DFT results

- lithium silver gallium selenide (LiAgGa2Se4) (I-42m, No. 121), at the lattice parameters of LiAgGa2S4: BEEF-vdW computed E_g^dir 1.191 eV [measured: unstrained Li0.5Ag0.5GaSe2 (alloy, I-42d): band gap 2.2 eV]
- baddeleyite-type hafnium oxide, F-Al pair (F(i)–Al(Hf)): PBE0 (remark: Al_Hf–F_i(0) can rearrange into a lower defect; Al_Hf–F_i can rearrange into a lower defect) (0/2−) transition level above the valence band 2.46 eV
- sodium erbium zirconium sulfide (Na3Er3ZrS8) (R-3m, No. 166): r2SCAN shifted to the HSE06 gap (remark: 4f levels left out) computed absorption edge offset above E_g 0.17 eV, threshold energy for direct absorption of 10 per micrometer 3.53 eV, direct absorption coefficient at 589 nm 0.00 per μm, maximum theoretical PV efficiency for a 0.5-micrometer-thick absorber (direct absorption only) 5.5 %
- scandium chromium boride (Sc2CrB6) (Pbam, No. 55): r2SCAN meta-GGA density of states at the Fermi level 0.19 per eV per atom
- SbS2 (P2_1, No. 4): r2SCAN+rVV10 density 4.28 g cm⁻³, formation energy ΔE_cp relative to the most competing phases 21 meV per atom, cohesive energy of the solid 3.23 eV atom⁻¹
- Zr-Zn-In compound Zr2ZnIn (I4/mmm, No. 139), (100)-oriented surface, slab thickness = 10.8 Å: HSE06 hybrid DFT (remark: doubtful: it includes the strain energy of another functional's geometry) surface energy 1.55 J m⁻²
- Zr2ON2 (P1, No. 1): r2SCAN meta-GGA stiffness coefficient c44 101 GPa, stiffness coefficient c55 96.2 GPa, stiffness coefficient c66 95.2 GPa, stiffness coefficient c14 -0.1 GPa, stiffness coefficient c15 -0.4 GPa, stiffness coefficient c16 -1.8 GPa
- La-Au-Al compound LaAu3Al7 (R-3c, No. 167): r2SCAN meta-GGA E_f -0.56 eV atom⁻¹
- magnesium zinc oxide (MgZn2O3) (Cc, No. 9): r2SCAN meta-GGA maximum polar-mode LO frequency ω_LO 637 1/cm
- scandium palladium copper germanide (ScPdCuGe2) (I-4m2, No. 119), biaxially strained by -1.2% in the (001) plane: r2SCAN meta-GGA min. optical phonon freq. at Γ (imag. as negative) 99.59 1/cm
- Ti-Cr-Pt compound Ti2CrPt (P4/mmm, No. 123): r2SCAN meta-GGA V/N 14.7 Å3/atom
- strontium calcium palladium oxide (Sr7CaPd2O12) (R32, No. 155): HSE06 hybrid DFT computed band gap 3.44 eV